PBEsol+DMFT run on Co8WTiTa2 (P-4m2, #115), external pressure of 2 GPa finished: electronic heat capacity coefficient = 78.19 mJ/(mol K²)
PBEsol+DMFT run on TiMgH6 (R-3, #148) finished: electronic heat capacity coefficient = 4.016 mJ/(mol K²)
PBEsol+DMFT run on Al3Cu8CoTi4 (P4/mmm, #123) finished: electronic heat capacity coefficient = 59.70 mJ/(mol K²)
r²SCAN run on Hg2Ge2AsP3 (C2, #5) finished: S_vib(50 K) = 51.2 J/(mol K), S_vib(100 K) = 111.2 J/(mol K), S_vib(200 K) = 208.0 J/(mol K), S_vib(298 K) = 277.6 J/(mol K), S_vib(600 K) = 409.6 J/(mol K), S_vib(1000 K) = 510.4 J/(mol K)
r2SCAN+rVV10 run on SiO2–P2O5 glass (88.3 mol% SiO2, 11.7 mol% P2O5) (remark: a learned potential made the glass) finished: vibrational entropy S_vib at 300 K = 1.71 k_B per atom, zero point energy EZP = 106 meV per atom
r2SCAN+DMFT at 600 K with a fixed double counting run on La3Fe4Sn13 (Pm-3n), double counting: fixed, bands: r2scan, kelvin: 600 finished: magnetic-ion character at the poorer band edge in DMFT, set to 0 if gapless or if a wide band determines the gap = 0.00 %, electronic heat capacity coefficient by DMFT = 52 mJ/(mol K²)
r²SCAN run on Y3Ru2 (P63/m) finished: formation energy relative to the convex hull = 79 meV per atom, cohesive energy Ec = 5.24 eV per atom, density of states at the Fermi level = 0.60 per eV per atom, unenhanced Sommerfeld coefficient γ = 7.10 mJ/(mol K²), volumetric mass density = 6.56 g/cm^3
r²SCAN run on BiAl2Pd9 (P4/mmm, #123) finished: formation energy relative to the convex hull = 26 meV per atom, cohesive energy Ec = 4.35 eV per atom, density of states at the Fermi level = 0.62 per eV per atom, unenhanced Sommerfeld coefficient γ = 17.5 mJ/(mol K²), volumetric mass density = 10.97 g/cm^3, formation energy with SOC = -0.470 eV per atom
r²SCAN run on Cu4RbS3 (P4/mmm, #123) finished: formation energy relative to the convex hull = 10 meV per atom, cohesive energy Ec = 3.67 eV per atom, density of states at the Fermi level = 0.46 per eV per atom, unenhanced Sommerfeld coefficient γ = 8.80 mJ/(mol K²), volumetric mass density = 5.04 g/cm^3 [expt.: density 4.975 g/cm³ (tetragonal, X-ray density)]
PBEsol+DMFT run on RhAl3 (P63/mmc), (11-20) surface, 4.3 Å film finished: electronic heat capacity coefficient = 2.408 mJ/(mol K²)
r2SCAN+rVV10 run on H2Te (P21/m) finished: formation energy relative to the convex hull = 62 meV per atom, cohesive energy Ec = 2.33 eV per atom, density of states at the Fermi level = 0.14 per eV per atom, unenhanced Sommerfeld coefficient γ = 0.96 mJ/(mol K²), volumetric mass density = 3.73 g/cm^3, formation energy with SOC = 0.059 eV per atom
r²SCAN run on NiBaAs (P63/mmc, #194) finished: formation energy relative to the convex hull = 77 meV per atom, cohesive energy Ec = 4.00 eV per atom, density of states at the Fermi level = 0.80 per eV per atom, unenhanced Sommerfeld coefficient γ = 5.67 mJ/(mol K²), volumetric mass density = 6.27 g/cm^3
r²SCAN run on Sr2YGaS5 (Cmc21) finished: CV,m at 50 K = 58.5 J/(mol K), CV,m at 100 K = 130.5 J/(mol K), CV,m at 200 K = 189.9 J/(mol K), CV,m at 298 K = 207.0 J/(mol K), CV,m at 600 K = 219.6 J/(mol K), CV,m at 1000 K = 223.2 J/(mol K)
PBEsol+DMFT run on MoP (molybdenum phosphide) (P-6m2, #187), under biaxial strain of -1% in the (11-20) plane finished: electronic heat capacity coefficient = 2.012 mJ/(mol K²) [expt.: MoP (P-6m2): Sommerfeld coefficient 2.38 mJ/(mol K²) (from the heat capacity, on a single crystal)]
r²SCAN run on BaIr2B2 (I4/mmm) finished: S_vib(50 K) = 17.0 J/(mol K), S_vib(100 K) = 50.0 J/(mol K), S_vib(200 K) = 101.0 J/(mol K), S_vib(298 K) = 139.0 J/(mol K), S_vib(600 K) = 217.0 J/(mol K), S_vib(1000 K) = 278.0 J/(mol K)
r²SCAN run on Sr5Ba (C2/m, #12) finished: formation energy relative to the convex hull = 0.0 meV per atom, cohesive energy Ec = 1.85 eV per atom, density of states at the Fermi level = 0.50 per eV per atom, unenhanced Sommerfeld coefficient γ = 7.08 mJ/(mol K²), volumetric mass density = 2.75 g/cm^3
harmonic phonons in HSE06 (as a correction to r2SCAN's) run on InAl3N4 (Pmn21) finished: upper-to-lower edge frequency ratio of the lowest phonon band gap (HSE06, 1 if no gap) = 1.27, ZPE (HSE06) = 89.7 meV per atom, lattice vibrational entropy at 298 K from HSE06 harmonic phonons = 102.4 J/(mol K), HSE06 harmonic constant-volume heat capacity CV at 298 K = 128.0 J/(mol K)
r2SCAN+rVV10 run on amorphous Al57B43 oxide (remark: a learned potential made the glass) finished: vibrational entropy S_vib at 300 K = 1.54 k_B per atom, zero point energy EZP = 108 meV per atom
r²SCAN run on Ba2K3F8 (Cmmm, #65) finished: formation energy relative to the convex hull = 81 meV per atom, cohesive energy Ec = 4.27 eV per atom, density of states at the Fermi level = 0.58 per eV per atom, unenhanced Sommerfeld coefficient γ = 17.8 mJ/(mol K²), volumetric mass density = 3.67 g/cm^3
r²SCAN run on WPu3Na4N8 (C2/m, #12) finished: formation energy relative to the convex hull = 53 meV per atom, cohesive energy Ec = 4.64 eV per atom, density of states at the Fermi level = 0.13 per eV per atom, unenhanced Sommerfeld coefficient γ = 4.8 mJ/(mol K²), volumetric mass density = 8.46 g/cm^3, formation energy with SOC = -0.916 eV per atom
r²SCAN run on Cu4PtHf (F-43m, #216) finished: formation energy relative to the convex hull = 0.0 meV per atom, cohesive energy Ec = 5.03 eV per atom, density of states at the Fermi level = 0.31 per eV per atom, unenhanced Sommerfeld coefficient γ = 4.38 mJ/(mol K²), volumetric mass density = 13.12 g/cm^3, formation energy with SOC = -0.423 eV per atom
r²SCAN run on glassy Al90Y10 (remark: a learned potential made the glass; some cells are partly ordered) finished: density of states at the Fermi level = 0.40 per eV per atom, bare band specific-heat coefficient γb = 1.14 ×10⁻⁴ k_B/K per atom
r2SCAN+U run on FeAs3O9 (Cc, #9) finished: S_vib(50 K) = 20 J/(mol K), S_vib(100 K) = 66 J/(mol K), S_vib(200 K) = 166 J/(mol K), S_vib(298 K) = 250 J/(mol K), S_vib(600 K) = 434 J/(mol K), S_vib(1000 K) = 589 J/(mol K)
r²SCAN run on Ni3In7 with 7 of 14 In atoms replaced by Zn (remark: it fails the test of stability) finished: volume change on formation from the elements = -4.20 %, formation enthalpy = -0.0682 eV/atom, E(compound) − E(competing phases) = 0.13 eV/atom
r²SCAN run on Al5Mg3 (P63/mmc, #194) finished: formation energy relative to the convex hull = 88 meV per atom, cohesive energy Ec = 2.81 eV per atom, density of states at the Fermi level = 0.29 per eV per atom, unenhanced Sommerfeld coefficient γ = 5.44 mJ/(mol K²), volumetric mass density = 2.20 g/cm^3
r²SCAN run on carlfriesite (CaTe3O8) finished: S_vib(50 K) = 17 J/(mol K), S_vib(100 K) = 59 J/(mol K), S_vib(200 K) = 152 J/(mol K), S_vib(298 K) = 234 J/(mol K), S_vib(600 K) = 414 J/(mol K), S_vib(1000 K) = 559 J/(mol K)
r2SCAN+rVV10 run on Rb6OBr4 (R-3c, #167) finished: CV,m at 50 K = 172 J/(mol K), CV,m at 100 K = 233 J/(mol K), CV,m at 200 K = 262 J/(mol K), CV,m at 298 K = 268 J/(mol K), CV,m at 600 K = 273 J/(mol K), CV,m at 1000 K = 274 J/(mol K)
a learned potential, harmonic, at constant volume, on a structure that the potential relaxed and DFT didn't run on Na2BeF4 (sodium fluoroberyllate) (Fddd, #70), element: Na finished: harmonic heat capacity at 298 K by a learned potential = 137.9 J/(mol K)
r²SCAN run on Cu4LaSr (Pmmm, #47) finished: formation energy relative to the convex hull = 39 meV per atom, cohesive energy Ec = 3.65 eV per atom, density of states at the Fermi level = 0.65 per eV per atom, unenhanced Sommerfeld coefficient γ = 9.12 mJ/(mol K²), volumetric mass density = 6.25 g/cm^3
r²SCAN run on Ti4Pd3Au2 (C2/m) finished: formation energy relative to the convex hull = 49 meV per atom, cohesive energy Ec = 4.73 eV per atom, density of states at the Fermi level = 0.64 per eV per atom, unenhanced Sommerfeld coefficient γ = 13.59 mJ/(mol K²), volumetric mass density = 10.48 g/cm^3, formation energy with SOC = -0.544 eV per atom
r²SCAN run on GaCrV (C2/m, #12) finished: formation energy relative to the convex hull = 98 meV per atom, cohesive energy Ec = 3.78 eV per atom, density of states at the Fermi level = 0.38 per eV per atom, unenhanced Sommerfeld coefficient γ = 2.67 mJ/(mol K²), volumetric mass density = 7.13 g/cm^3
PBEsol+DMFT run on VTiZr2Te8 (C2/m, #12) finished: electronic heat capacity coefficient = 66.77 mJ/(mol K²)